Formula & Symmetry & Case & Functional & Remark & Volume per atom [Å3/atom] & experiment \\
\hline
BaZnGa2Ge & F222, No. 22 & I-4m2 order & PET-OMat-S (machine-learned potential) & - & 23 & - \\
Ba2LuWO6 & P4/mmm, No. 123 & +2% uniaxial strain along [100] & PBEsol & - & 15 & - \\
YIn2 & P6/mmm, No. 191 & - & r2SCAN & - & 25 & - \\
W4ReMo3Sn4 & Amm2, No. 38 & +0.75% biaxial strain in the (100) plane & HSE06 & - & 19 & - \\
La2NiIr4As3 & P-4m2, No. 115 & - & r2SCAN & - & 18 & - \\
La2BiO2 & I4/mmm, No. 139 & -1.6% biaxial strain in the (001) plane & r2SCAN & - & 23 & - \\
BaMg3Ag2 & P6/mmm, No. 191 & - & r2SCAN & - & 26 & - \\
In4AlNSb4 & R3m, No. 160 & - & vdW-DF-cx & - & 31 & - \\
In4N3P & Pm & - & PET-MAD-S 1.6+D3(BJ) (machine-learned potential) & - & 18 & - \\
PbFCl-type CaFCl & - & +2.4% biaxial strain in the (001) plane & r2SCAN & - & 17 & unstrained CaFCl (P4/nmm): volume = 17.23 Å³/atom (diffraction) \\
RbNdSeS & R3m, No. 160 & - & r²SCAN+rVV10 & - & 31 & - \\
Lu3CuO6 & P-1, No. 2 & -1.5% uniaxial strain along [010] & PBEsol & - & 12 & - \\
davidlloydite (Zn3(AsO4)2·4H2O) & - & - & r2SCAN & - & 10 & - \\
CaZrP2 & R-3m, No. 166 & - & r2SCAN & - & 21 & - \\
Mo2Re2SSe7 & Cm, No. 8 & - & r²SCAN+D3(BJ) & - & 20 & - \\
Ba4AgAu3 & Pmm2, No. 25 & - & r2SCAN & - & 34 & - \\
W3MoSe8 & P-6m2, No. 187 & - & GFN1-xTB (tight binding) & doubtful: it relaxed to a cell whose proportions differ from the given one's by over 8% & 19 & - \\
fergusonite LaNbO4 & - & - & revPBE & - & 15 & volume = 13.85 Å³/atom (diffraction) \\
Ca2Pt2In & C2/c, No. 15 & +1% biaxial strain in the (100) plane & HSE06 & - & 23 & - \\
Rh3Sn2Bi & P6mm, No. 183 & - & r2SCAN & - & 20 & - \\
Y2Pt10Al3Ga & Amm2 & - & PBEsol & - & 16 & - \\
V5Ru4Co & P4/mmm & - & PBEsol & - & 13 & - \\
ErV2Al20 & Fd-3m, No. 227 & - & r2SCAN & - & 16 & volume = 16.63 Å³/atom (diffraction) \\
PdFe5Pt & Cm & - & EAM (force field) & - & 12 & - \\
BaPb7Si4O16 & Pm & - & PBEsol & - & 15 & - \\
Ca4NiAu3 & Pmm2, No. 25 & - & PBEsol & - & 24 & - \\
Rb2NaLiCa4I12 & C2/m, No. 12 & - & r²SCAN+rVV10 & - & 43 & - \\
SrInCuS2Se & Cmcm, No. 63 & - & PBEsol & - & 21 & - \\
Pb4SeTe3 & Pmmm, No. 47 & - & vdW-DF3-opt2 & - & 33 & - \\
Ru3Ni & Pmm2, No. 25 & -1.5% biaxial strain in the (001) plane & PBEsol & - & 12 & - \\
Ba11In6O3 & I4/mcm, No. 140 & - & r2SCAN & - & 34 & - \\
N & Cmcm, No. 63 & - & HSE06+D3 & doubtful: two programs disagree under rev-vdW-DF2 & 21 & - \\